| formula | space group | system | theory | remark | result | experiment |
|---|---|---|---|---|---|---|
| orthorhombic Na2SrWF8 | #47 | - | r2SCAN+U | - | μ_0M_s 0.15 T | - |
| orthorhombic MoNb2Al9 | #69 | - | HSE | - | electronic DOS in a window of about ±0.4 eV centered on the Fermi energy 0.258 states/eV per atom | - |
| monoclinic In3GaAl4N6P2 | #8 | - | PET-OMAD-S (machine-learned potential) | - | incompressibility 134 GPa | - |
| galaxite (manganese aluminum oxide) | - | - | HSE | - | magnetic moment per atom 0.00 Bohr magnetons per atom | - |
| orthorhombic LaRuB4 | #55 | - | r2SCAN, with independent particles | - | thin-film extinction coefficient (k) at λ = 193 nm 1.82; refractive index n of the film at 193 nm 2.01; layer thickness d (OD = 3, λ = 193 nm) 58 nm | - |
| amorphous Al42.86O42.86N14.29 | - | C substituting for N (C_N), site-averaged | HSE | this method missed its lab check in oxides; a learned potential made the glass; only 1 of 6 sites gave a value | vertical defect level above Ev, charge state +1 to 0 5.11 eV; vertical (Franck–Condon) +1 → 0 transition level below the CBM -0.44 eV | - |
| monoclinic K2ZrGe2O6 | #12 | - | r²SCAN | - | principal EFG component Vzz at the K site -0.92 ×10²¹ V/m²; K quadrupolar asymmetry parameter ηQ 0.35; magnitude of CQ(K) 1.34 MHz; highest pure quadrupole resonance frequency of potassium 0.686 MHz; principal EFG component Vzz at the Zr site 2.04 ×10²¹ V/m²; Zr quadrupolar asymmetry parameter ηQ 0.67 | - |
| hexagonal K6Na3GaSb4 | #194 | vacancy on the K sublattice (V_K), Δμ at the growth limit of lowest defect ΔHf | r2SCAN+rVV10 with HSE06 band edges | further charges may be stable | formation energy in the 0 charge state with the Fermi level at the valence band maximum 0.69 eV; formation energy in the -1 charge state with the Fermi level at the valence band maximum 1.25 eV | - |
| rhombohedral HfZr3F8 | #160 | - | r2SCAN+D3(BJ) | - | heat of formation -3.11 eV atom⁻¹ | - |
| quaternary Heusler MnFeCoGa | #216 | - | r²SCAN | - | lattice parameter a 5.775 Å; theoretical density 8.255 g/cm³; mean nearest-neighbor separation 2.501 Å; minimum first-shell coordination distance d_min of Mn 2.501 Å; largest Mn–ligand distance in the first coordination shell 2.501 Å | a = 5.81 Å (powder XRD) |
| orthorhombic BaYAgS3 | #63 | electrons as charge carriers | HSE06 with spin–orbit coupling | - | S at carrier concentration 1e+18 cm⁻³ and T = 900 K -598 μV K⁻¹; S at carrier concentration 1e+19 cm⁻³ and T = 900 K -401 μV K⁻¹; S at carrier concentration 1e+20 cm⁻³ and T = 900 K -212 μV K⁻¹; S at carrier concentration 1e+21 cm⁻³ and T = 900 K -70 μV K⁻¹ | - |
| rhombohedral CsCuF6 | #166 | - | r²SCAN | - | conduction-band density-of-states effective mass 13 mₑ; effective density of states for electrons at room temperature 1.2e+21 cm^-3; energy distance from the lowest conduction band to the next 0.02 eV; hole eff. mass 7.1 mₑ; valence band DOS mass 12 mₑ; effective density of states in the valence band at room temperature 1e+21 cm^-3 | - |
| CdZn3O4 | Pmn21 | O vacancy, site 2a at 0 0.8 0.13, in the growth that favours it most | r2SCAN with HSE06 band edges | further charges may be stable | formation energy in the +2 charge state with the Fermi level at the valence band maximum -1.75 eV; formation energy in the +1 charge state with the Fermi level at the valence band maximum -0.22 eV; formation energy in the 0 charge state with the Fermi level at the valence band maximum 1.02 eV | - |
| indium orthovanadate-III | - | - | r²SCAN | - | orientation-averaged linear CTE (100 K) 1.3 ×10⁻⁶ K⁻¹; orientation-averaged linear CTE (200 K) 3.5 ×10⁻⁶ K⁻¹; orientation-averaged linear CTE (300 K) 4.8 ×10⁻⁶ K⁻¹; orientation-averaged linear CTE (400 K) 5.5 ×10⁻⁶ K⁻¹; orientation-averaged linear CTE (500 K) 5.9 ×10⁻⁶ K⁻¹; orientation-averaged linear CTE (700 K) 6.3 ×10⁻⁶ K⁻¹ | - |
| cubic YCu5 | #216 | - | r²SCAN | - | unscreened intraband plasma energy 3.61 eV; lowest plasmon energy ħω_pl 9.78 eV; plasmonic quality factor −ε1/ε2 at 633 nm 0.16; solar absorptance at zero transmittance 36 %; T_lum (film thickness 10 nm) 24 %; ⟨ε2^inter⟩ (800–2500 nm) 37 | - |
| tetragonal Ra2CmMoO6 | #139 | - | HSE | - | theoretical bandgap energy 1.01 eV | - |
| DyTaN2 | Pnma | (111) surface | r²SCAN | - | surface energy 1.82 J/m² | - |
| monoclinic Hf2S3 | #12 | - | r²SCAN | - | bandgap calculated with spin–orbit coupling (SOC) 0.00 eV | - |
| monoclinic BaMnB2O5 | #14 | 600 K | r2SCAN+U | - | lattice thermal conductivity along the a axis 1.5 W/(m·K); κph ∥ b 1.5 W/(m·K); lattice thermal conductivity along the c axis 1.3 W/(m·K) | - |
| hilgardite-1A (Ca2B5O9Cl·H2O) | #1 | - | r²SCAN | - | incompressibility 88 GPa | - |
| HfTiNbN3 | I4mm | at 1.5 GPa | GGA-PBEsol | without LO-TO splitting | highest phonon wavenumber at q = 0 (without LO–TO splitting) 640 cm^-1 | - |
| rhombohedral HgZnTe2 | #160 | - | r2SCAN+rVV10 | - | ratio of bulk modulus to shear modulus 2.65; vl 3.19 km/s; S-wave velocity VS 1.60 km/s; average sound velocity 1.80 km/s; Debye temperature θD 170 K; κ_min 0.36 W/(m·K) | - |
| rhombohedral Na4CeHo3S8 | #166 | - | r²SCAN | - | heat of formation -2.13 eV atom⁻¹ | - |
| tetragonal Mg4AgAu5 | #123 | - | r²SCAN | - | ⟨ε2^inter⟩ (800–2500 nm) 33 | - |